Simulation summary

compound; space group; system; theory; result; experiment
InAl5Sb6; R3; -; r²SCAN; "lowest ω_opt(Γ) (< 0 if imaginary) 46.07 cm^-1; coefficient of linear expansion at 300 K averaged over the three principal axes 4.451 ppm/°C; overall Grueneisen parameter (T = 300 K) 0.570; C_p at 300 K 276.2 J/(mol K); 298.15 K entropy 409.1 J/(mol K)"; -
Au2AgSn; P4/mmm; -; GGA-PBEsol; "lowest ω_opt(Γ) (< 0 if imaginary) 60.10 cm^-1; coefficient of linear expansion at 300 K averaged over the three principal axes 17.81 ppm/°C; overall Grueneisen parameter (T = 300 K) 2.788; C_p at 300 K 103.24 J/(mol K); 298.15 K entropy 198.44 J/(mol K)"; -
CdAlSbTe; R3m; -; PET-OMAD-S (machine-learned potential); "lowest ω_opt(Γ) (< 0 if imaginary) 40.53 cm^-1; coefficient of linear expansion at 300 K averaged over the three principal axes 4.994 ppm/°C; basal-plane linear expansion coefficient α_⊥ at 300 K 3.571 ppm/°C; linear thermal expansivity along c at 300 K 7.840 ppm/°C; overall Grueneisen parameter (T = 300 K) 0.533; C_p at 300 K 94.60 J/(mol K)"; -
molybdenum diarsenide (MoAs2); C2/m; starting from the C2/m structure; GGA-PBEsol; "lowest ω_opt(Γ) (< 0 if imaginary) 138.5 cm^-1; coefficient of linear expansion at 300 K averaged over the three principal axes 7.820 ppm/°C; overall Grueneisen parameter (T = 300 K) 1.556; C_p at 300 K 70.86 J/(mol K); 298.15 K entropy 87.57 J/(mol K)"; -
SnSSe; I212121; -; r²SCAN; "lowest ω_opt(Γ) (< 0 if imaginary) 42.59 cm^-1; coefficient of linear expansion at 300 K averaged over the three principal axes 15.20 ppm/°C; overall Grueneisen parameter (T = 300 K) 0.432; C_p at 300 K 70.05 J/(mol K); 298.15 K entropy 114.90 J/(mol K)"; -
Al4PAs2Sb; P-42m; -; r²SCAN; "lowest ω_opt(Γ) (< 0 if imaginary) 92.96 cm^-1; coefficient of linear expansion at 300 K averaged over the three principal axes 4.023 ppm/°C; overall Grueneisen parameter (T = 300 K) 0.577; C_p at 300 K 175.28 J/(mol K); 298.15 K entropy 212.96 J/(mol K)"; -
CaBaTi2O6; Amm2; -; r²SCAN; "lowest ω_opt(Γ) (< 0 if imaginary) 94.78 cm^-1; C_p at 300 K 197.1 J/(mol K); 298.15 K entropy 201.8 J/(mol K)"; -
Pd2CuIn; P4/mmm; -; r²SCAN; "lowest ω_opt(Γ) (< 0 if imaginary) 110.2 cm^-1; coefficient of linear expansion at 300 K averaged over the three principal axes 13.79 ppm/°C; overall Grueneisen parameter (T = 300 K) 2.403; C_p at 300 K 99.64 J/(mol K); 298.15 K entropy 151.28 J/(mol K)"; -
CaMg2BiAs; P3m1; -; PET-OMAD-S (machine-learned potential); "lowest ω_opt(Γ) (< 0 if imaginary) 81.56 cm^-1; coefficient of linear expansion at 300 K averaged over the three principal axes 17.44 ppm/°C; basal-plane linear expansion coefficient α_⊥ at 300 K 14.46 ppm/°C; linear thermal expansivity along c at 300 K 23.40 ppm/°C; overall Grueneisen parameter (T = 300 K) 1.443; C_p at 300 K 120.80 J/(mol K)"; -
BaCuP; P-6m2; -; GGA-PBEsol; "lowest ω_opt(Γ) (< 0 if imaginary) 110.8 cm^-1; coefficient of linear expansion at 300 K averaged over the three principal axes 13.79 ppm/°C; basal-plane linear expansion coefficient α_⊥ at 300 K 11.60 ppm/°C; linear thermal expansivity along c at 300 K 18.19 ppm/°C; overall Grueneisen parameter (T = 300 K) 1.561; C_p at 300 K 72.30 J/(mol K)"; -
BeCu2GeS4; I-42m; -; PET-OMAD-S (machine-learned potential); "lowest ω_opt(Γ) (< 0 if imaginary) 105.4 cm^-1; coefficient of linear expansion at 300 K averaged over the three principal axes 7.425 ppm/°C; overall Grueneisen parameter (T = 300 K) 0.906; C_p at 300 K 173.36 J/(mol K); 298.15 K entropy 210.08 J/(mol K)"; -
Ba2AgP; R-3m; -; PET-OMAD-S (machine-learned potential); "lowest ω_opt(Γ) (< 0 if imaginary) 57.01 cm^-1; coefficient of linear expansion at 300 K averaged over the three principal axes 15.54 ppm/°C; overall Grueneisen parameter (T = 300 K) 1.012; C_p at 300 K 98.92 J/(mol K); 298.15 K entropy 198.60 J/(mol K)"; -
molybdenum diboride (MoB2); Pmmn; -; GGA-PBEsol; "lowest ω_opt(Γ) (< 0 if imaginary) 231.5 cm^-1; coefficient of linear expansion at 300 K averaged over the three principal axes 4.060 ppm/°C; overall Grueneisen parameter (T = 300 K) 1.273; C_p at 300 K 48.33 J/(mol K); 298.15 K entropy 35.67 J/(mol K)"; MoB2 (AlB2 type, P6/mmm): linear thermal expansion coefficient = 7.7 10⁻⁶/K
Pt2MgGa; P4/mmm; -; PET-OMAD-S (machine-learned potential); "lowest ω_opt(Γ) (< 0 if imaginary) 64.38 cm^-1; coefficient of linear expansion at 300 K averaged over the three principal axes 12.92 ppm/°C; overall Grueneisen parameter (T = 300 K) 2.196; C_p at 300 K 96.88 J/(mol K); 298.15 K entropy 145.68 J/(mol K)"; -
nickel monoaluminide (NiAl); P213; -; GGA-PBEsol; "lowest ω_opt(Γ) (< 0 if imaginary) 158.5 cm^-1; coefficient of linear expansion at 300 K averaged over the three principal axes 10.35 ppm/°C; overall Grueneisen parameter (T = 300 K) 1.688; C_p at 300 K 44.90 J/(mol K); 298.15 K entropy 47.62 J/(mol K)"; "NiAl (Pm-3m): linear thermal expansion coefficient = 15.3 10⁻⁶/K (mean up to 1000 C), heat capacity = 45.9 J/(mol K) (300 K); NiAl (cubic, Pm-3m): standard entropy = 54.1 J/(mol K) (298 K)"
Au3TaSe4; P-43m; -; r²SCAN; "lowest ω_opt(Γ) (< 0 if imaginary) 25.49 cm^-1; C_p at 300 K 193.76 J/(mol K); 298.15 K entropy 362.40 J/(mol K)"; -